Task: estimate the PBEsol result for L12 GaFe$_3$.
Answer: room-temperature resistivity 22.0 μΩ-cm

Q: What does AM05 give for HfPdGe (F-43m)?
A: The lowest zone-center optical phonon frequency (negative if imaginary) is 172.0 cm-1, the relative permittivity ε$_r$ (electronic contribution, averaged over directions) is 18.38, the directionally averaged long-wavelength refractive index is 4.287 and the birefringence (n$_e$ − n$_o$) is 0.000.

Task: estimate the r2SCAN result for Rh2Sn3Pb (Fmm2).
Answer: cell volume per atom 20.3 A^3/atom

Q: What does r2SCAN give for amorphous In70Ge24Zr6 oxide (remark: a learned potential made the glass)?
A: The ε(0) is 15.677.

Task: estimate the mBEEF result for Pt6MgAl (Fm-3m).
Answer: E$_{form}$ -0.78 eV per atom

Task: estimate the N12-SX result for SnPtS2TeSe (C2/m) (-1.2% uniaxial strain along [010]).
Answer: theoretical energy gap 1.27 eV

Q: What does r2SCAN give for InRh$_4$MgSc$_2$ (P4/mmm, No. 123) (remark: metallic, and in good metals electrons carry most of the heat)?
A: The electronic thermal conductivity from the Wiedemann–Franz law at 300 K is 95 W m⁻¹ K⁻¹, the Pugh's ratio B/G is 2.09, the longitudinal sound velocity is 5.47 km/s, the shear sound velocity is 2.96 km/s, the average elastic wave velocity v$_m$ is 3.30 km/s, the Debye characteristic temperature is 390 K and the minimal lattice thermal conductivity (k$_{min}$) is 1.0 W m⁻¹ K⁻¹.

Task: estimate the r2SCAN+rVV10 shifted to the HSE06 gap result for PbCa$_2$SrCl$_8$ (P2/m, No. 10).
Answer: n at 589 nm along the indicatrix axis 17° from the crystallographic c axis 1.78, refractive index at 589 nm in a direction 17° from the a axis 1.78 and b-axis refractive index at 589 nm 1.81

Task: estimate the HSE06 result for IrPtRbO$_6$ (P312, No. 149).
Answer: theoretical energy gap 0.91 eV

Q: What does r2SCAN with HSE06 band edges give for Ga$_2$ZnO$_4$ (Imma, No. 74)?
A: The Fermi-level limit for hole doping measured upward from the top of the valence band is 2.00 eV and the n-type doping limit below the CBM is -0.02 eV.

Task: estimate the r2SCAN result for Ir$_2$FeCr (Pmmm, No. 47).
Answer: electric field gradient V$_{zz}$ at Cr -1.41 ×10²¹ V/m², asymmetry parameter of the electric field gradient at Cr 0.94, abs(C$_Q$) for Cr 5.10 MHz, highest NQR transition frequency for Cr 2.90 MHz and electric field gradient V$_{zz}$ at Fe -2.00 ×10²¹ V/m²

Task: estimate the SCAN+rVV10 result for InGaAlN3 (P3m1) (-3% biaxial strain in the (11-20) plane, other dimensions held).
Answer: energy relative to the unstrained structure 34.17 meV atom⁻¹ and average of the two in-plane principal stresses (tension taken as positive) -15.08 GPa

Q: What does r2SCAN+U give for CrNiRbF$_6$ (P312, No. 149)?
A: The net spin moment is 0.11 μB/atom.

Q: What does r2SCAN+rVV10 give for Bi$_2$Hf (I4/mcm, No. 140)?
A: The electric field gradient V$_{zz}$ at Hf is -12.9 ×10²¹ V/m², the asymmetry parameter of the electric field gradient at Hf is 0.00, the abs(C$_Q$) for Hf is 1052 MHz, the highest NQR transition frequency for Hf is 225 MHz, the electric field gradient V$_{zz}$ at Bi is -43.9 ×10²¹ V/m² and the asymmetry parameter of the electric field gradient at Bi is 0.76.

Q: What does r2SCAN give for NiSbS (P2$_1$3, No. 198)?
A: The theoretical band gap with SOC is 0.00 eV.
Measurements on it find a band gap of 0 eV (metallic, no gap).

Task: estimate the PET-OMat-S (machine-learned potential) result for Co$_2$Si (P6$_3$/mmc, No. 194).
Answer: E$_{form}$ -0.37 eV per atom
In the lab, Co2Si (Pnma) shows a formation enthalpy of -115 kJ/mol (298 K).

Task: estimate the r2SCAN result for Y2ScGa2 (P4/mbm).
Answer: electric field gradient V$_{zz}$ at Y 3.77 ×10²¹ V/m², asymmetry parameter of the electric field gradient at Y 0.81, electric field gradient V$_{zz}$ at Sc 2.93 ×10²¹ V/m², asymmetry parameter of the electric field gradient at Sc 0.00, abs(C$_Q$) for Sc 15.6 MHz and highest NQR transition frequency for Sc 3.34 MHz

Task: estimate the r2SCAN result for Al$_4$Au$_3$PtCa$_2$ (P$\bar{4}$m2, No. 115).
Answer: E$_{form}$ -0.78 eV per atom

Task: estimate the HSE06 result for FeAgCs$_2$Cl$_6$ double perovskite.
Answer: theoretical minimum direct band gap 2.17 eV

Task: estimate the r2SCAN result for Zn$_3$HgCdS$_5$ (R3m, No. 160).
Answer: theoretical direct band gap 1.259 eV

Task: estimate the PBEsol result for Pt$_3$CoY$_2$Si$_4$ (P$\bar{4}$m2, No. 115).
Answer: stiffness matrix element C13 144.9 GPa, stiffness matrix element C33 244.5 GPa, stiffness matrix element C44 75.38 GPa, largest atomic spin magnetic moment 0.675 μB, ν (Hill average) 0.338 and longitudinal sound speed in the polycrystalline material 5.084 km/s

Q: What does PBEsol+DMFT give for Pd$_9$CrTa$_2$ (P4/mmm, No. 123)?
A: The long-time d-shell moment in the paramagnet (maximum over sites) is 4.487 μB and the largest unscreened (instantaneous) d-shell local moment is 4.549 μB.

Q: What does PBEsol give for Ta$_5$As$_4$Se (P$\bar{6}$m2, No. 187)?
A: The incompressibility is 186 GPa.

Q: What does r2SCAN+rVV10 give for C32H22CuN8O4S4 (P1)?
A: The electron density-of-states effective mass is 3.7 m₀, the effective density of states for electrons at T = 300 K is 1.8e+20 per cm³, the ΔE to next CB (same spin) is 0.06 eV, the energy separation to the opposite-spin conduction band minimum is 0.10 eV, the valence-band hole effective mass is 14 m₀ and the m$_h$* (DOS) is 5.4 m₀.

Q: What does r2SCAN give for V$_2$MnAg$_2$Se$_6$ (C2/m, No. 12)?
A: The electric field gradient V$_{zz}$ at Ag is -17.6 ×10²¹ V/m², the asymmetry parameter of the electric field gradient at Ag is 0.06, the electric field gradient V$_{zz}$ at Mn is 3.20 ×10²¹ V/m², the asymmetry parameter of the electric field gradient at Mn is 0.67, the abs(C$_Q$) for Mn is 25.6 MHz and the highest NQR transition frequency for Mn is 7.14 MHz.

Task: estimate the r2SCAN result for AcY$_2$Na$_3$S$_6$ (C2/m, No. 12).
Answer: electric field gradient V$_{zz}$ at Y 1.27 ×10²¹ V/m², asymmetry parameter of the electric field gradient at Y 0.28, electric field gradient V$_{zz}$ at Ac 16.2 ×10²¹ V/m² and asymmetry parameter of the electric field gradient at Ac 0.14

Task: estimate the r2SCAN result for SnIrLu (P$\bar{6}$2m, No. 189).
Answer: imaginary part of the interband dielectric function at 0.5 eV 54, imaginary part of the interband dielectric function at 0.75 eV 29, imaginary part of the interband dielectric function at 1 eV 16, imaginary part of the interband dielectric function at 1.25 eV 14, imaginary part of the interband dielectric function at 1.5 eV 15 and imaginary part of the interband dielectric function at 2 eV 9.8

Q: What does r2SCAN+rVV10 give for K2Pb2Te2Se (C2/m)?
A: The cell volume per atom is 39.0 A^3/atom.

Task: estimate the r2SCAN result for Ir$_2$Bi$_2$O$_7$ (Imma, No. 74).
Answer: E$_{form}$ -1.06 eV per atom

Task: estimate the BEEF-vdW result for ZnMoNb$_2$ (P4/mmm, No. 123) (-2.25% uniaxial strain along [110], other dimensions held).
Answer: lowest zone-center optical phonon frequency (negative if imaginary) 134.5 cm-1

Q: What does r2SCAN+rVV10 give for hexagonal Ti(0001) grown on rhombohedral GeSb$_2$Te$_4$(0001) (remark: this method failed a lab check: work of separation)?
A: The ideal work of separation is 2.29 J m⁻².

Q: What does r2SCAN give for a neutral nitrogen vacancy in BeCa$_2$N$_2$ (I4/mmm, No. 139) (N-rich)?
A: The defect formation enthalpy ΔH$_f$ is 3.54 eV.